Calculated properties

When O_i–C_Al in alpha-Al2O3 [R-3c, #167] is calculated with HSE06, the metastable ε(-2/-3) − Ev is 4.74 eV, the metastable Ec − ε(-2/-3) is 3.36 eV, the metastable ε(-3/-4) − Ev is 7.59 eV and the metastable Ec − ε(-3/-4) is 0.51 eV.
We ran HSE06 + spin-orbit coupling on n-type carriers in Na4P2S6 [C2/m, #12] and found that its thermopower at 600 K for a doping level of 1e+18 cm⁻³ is -559 uV/K, its thermopower at 600 K for a doping level of 1e+19 cm⁻³ is -363 uV/K, its thermopower at 600 K for a doping level of 1e+20 cm⁻³ is -186 uV/K and its thermopower at 600 K for a doping level of 1e+21 cm⁻³ is -67 uV/K.
We ran r2SCAN with HSE06 band edges on Li_Mg in LiNbO3-type TiMgO3 [R3c, #161] and found that its ε(+3/+2) − Ev is 0.74 eV, its Ec − ε(+3/+2) is 4.37 eV, its acceptor ionization energy (0/-1) is 0.93 eV and its Ec − ε(0/-1) is 4.18 eV.
When MgCdHg2Se4 [Pmm2] is calculated with PET-OMAD-S (machine-learned potential), the formation enthalpy is -0.54 eV/atom.
We ran r2SCAN on NiMgLi3O2F3 [P4/nmm, #129] and found that its energy relative to competing phases is 30 meV atom⁻¹ and its E_coh is 4.65 eV/atom.
When O_i in Na2RbBO3 [Pmmn, #59] is calculated with r2SCAN with HSE06 band edges (remark: further charges may be stable), the acceptor ionization energy (0/-1) is 2.30 eV, the Ec − ε(0/-1) is 2.55 eV, the ε(-1/-2) − Ev is 3.33 eV and the Ec − ε(-1/-2) is 1.52 eV.
We ran r2SCAN on ZrScAs2 [R-3m, #166] and found that its formation enthalpy is -1.45 eV/atom.
As measured, CuCa2O3 (Immm) has a volume of 12.56 Å³/atom (diffraction). We ran WC on CuCa2O3 [Immm, #71] and found that its cell volume per atom is 12.3 Å³ per atom.
We ran r2SCAN+rVV10 on Nb3SeI4Cl3 [P3m1, #156] and found that its minimum Nb–Cl interatomic distance is 2.43 Å, its minimum Nb–Se interatomic distance is 2.52 Å and its minimum Nb–I interatomic distance is 2.88 Å.
When n-type carriers in RbScSe2O6 [P6_3mc, #186] is calculated with HSE06 + spin-orbit coupling, the (S²σ/τ)_max at T = 300 K is 38 ×10¹⁰ W/(m K² s), the (S²σ/τ)_max at T = 600 K is 49 ×10¹⁰ W/(m K² s) and the (S²σ/τ)_max at T = 900 K is 47 ×10¹⁰ W/(m K² s).
We ran r2SCAN + spin-orbit coupling on n-type carriers in NaAsF6 [Fm-3m, #225] and found that its thermopower at 300 K for a doping level of 1e+18 cm⁻³ is -476 uV/K, its thermopower at 300 K for a doping level of 1e+19 cm⁻³ is -281 uV/K, its thermopower at 300 K for a doping level of 1e+20 cm⁻³ is -112 uV/K and its thermopower at 300 K for a doping level of 1e+21 cm⁻³ is -28 uV/K.
We ran r2SCAN+rVV10 on Eu2CsI5 [P2_1/c, #14] and found that its number of electrons in occupied 5p states per Cs atom is 6.0, its centre of gravity of the occupied Cs 5p states with respect to the top of the valence band is -9.68 eV, its number of electrons in occupied 5d states per Eu atom is 1.3, its number of electrons in occupied 4f states per Eu atom is 7.0, its centre of gravity of the occupied Eu 4f states with respect to the top of the valence band is -0.16 eV and its number of electrons in occupied 5p states per I atom is 5.4.
We ran r2SCAN on In8C [Fm-3m, #225] and found that its density is 7.08 g/cm3, its energy relative to competing phases is 383 meV atom⁻¹, its E_coh is 2.60 eV/atom and its DOS at the Fermi level is 0.40 per eV per atom.
We ran HSE06 on CrIn2Br4 [I4/mmm, #139] and found that its calculated smallest direct band-gap energy Eg,dir is 1.23 eV.
We ran r2SCAN on AgPd6Ti [P4/mmm, #123] and found that its ρλ product along the least favorable axis is 13.2 ×10⁻¹⁶ Ω m².
When Ta4AlS8 [F-43m] is calculated with PBEsol, the unit-cell edge length a is 9.882 Å.
We ran r2SCAN on monoclinic AgO (calculated at 300 K) and found that its κL ∥ a (within one 100 nm grain) is 5.3 W/mK, its b-axis κph within one 100 nm crystallite is 4.1 W/mK and its phonon thermal conductivity in the c direction inside one 100 nm grain is 6.6 W/mK.
When NbTaLi6O8 [P-1, #2] is calculated with PBEsol, the formation enthalpy is -2.50 eV/atom.
We ran r2SCAN+rVV10 on UCuKSe3 [Cmcm, #63] and found that its average atomic basin volume of potassium from Bader analysis is 21.0 Å3, its average atomic basin volume of copper from Bader analysis is 14.5 Å3, its average atomic basin volume of uranium from Bader analysis is 20.4 Å3 and its average atomic basin volume of selenium from Bader analysis is 33.4 Å3.
We ran r2SCAN+rVV10 on the (001) surface plane of CuLaBaTe3 [Pnma, #62] (top layer Ba, then Te, from the bulk band edges) and found that its surface electron affinity (EA) is 2.24 eV.
When the (001) surface plane of AlW [P4/nmm, #129] is calculated with PBEsol, the vacuum work function is 3.70 eV.
When SnAgAsTe3 [P2_1/m, #11] is calculated with r2SCAN+rVV10, the principal component of the electric field gradient at the silver site is -3.59 ×10²¹ V/m², the (Vxx − Vyy)/Vzz at the Ag site is 0.40, the principal component of the electric field gradient at the tin site is 7.52 ×10²¹ V/m², the (Vxx − Vyy)/Vzz at the Sn site is 0.07, the principal component of the electric field gradient at the arsenic site is -3.58 ×10²¹ V/m² and the (Vxx − Vyy)/Vzz at the As site is 0.63.
We ran MS0 on ordered AlAs0.6Sb0.4 [Cm, #8] (remark: doubtful: it includes the strain energy of another functional's geometry) and found that its formation enthalpy is -0.46 eV/atom.
When the (211) surface plane of Pd2Se [Pnma, #62] is calculated with r2SCAN, the vacuum work function is 5.10 eV.
We ran r2SCAN+U+rVV10 on SnMnCdCl6 [P-31c, #163] and found that its principal component of the electric field gradient at the cadmium site is 0.99 ×10²¹ V/m², its (Vxx − Vyy)/Vzz at the Cd site is 0.00, its principal component of the electric field gradient at the manganese site is 0.087 ×10²¹ V/m², its (Vxx − Vyy)/Vzz at the Mn site is 0.00, its absolute value of eQV_zz/h at the manganese nucleus is 0.693 MHz and its Mn NQR frequency ν_NQR (highest line) is 0.208 MHz.
We ran r2SCAN on the (131) surface of CaMg5Se6 [C2/m] (ending in CaMg5Se5 over Se) and found that its half the trace of the surface stress tensor (tensile positive) is 1.4 N/m.
When Mo_Se in 3R-MoSe2 (Wyckoff site 3a, (x, y, z) = (0, 0, 0.42), atomic chemical potentials minimizing the defect formation energy) is calculated with r2SCAN+rVV10 with HSE06 band edges, the formation energy E_f of the defect with charge +2 for a Fermi level at the top of the valence band is 3.51 eV, the formation energy E_f of the defect with charge +1 for a Fermi level at the top of the valence band is 3.33 eV, the formation energy E_f of the defect with charge 0 for a Fermi level at the top of the valence band is 3.58 eV and the formation energy E_f of the defect with charge -1 for a Fermi level at the top of the valence band is 4.26 eV.
When CdTl2SiS4 [I-42m, #121] is calculated with r2SCAN+rVV10, the calculated smallest direct band-gap energy Eg,dir is 1.36 eV and the calculated Eg (with SOC) is 1.11 eV.
When Co2ZnGa [P4/mmm] is calculated with r2SCAN + spin-orbit coupling, the local orbital moment on Co for spin quantisation along the c axis is 0.086 μB and the m_orb(Co) for M ∥ a is 0.051 μB.
We ran HSE06 on FeSb2O3Br2 [P-1, #2] and found that its maximum absolute site-projected moment within Fe spheres is 3.42 μB.
We ran r2SCAN on Co4LaGe4 [I4/m, #87] and found that its logarithmic volume derivative of the magnetic moment is 1.53 and its K is 114 GPa.
When Zr2ON2 [C2/m, #12] is calculated with the study of doping limits (r2SCAN, against HSE06's band edges), the n-type doping limit below the conduction band minimum is 0.87 eV and the lowest Fermi level attainable by p-type doping, referenced to the VBM is 2.14 eV.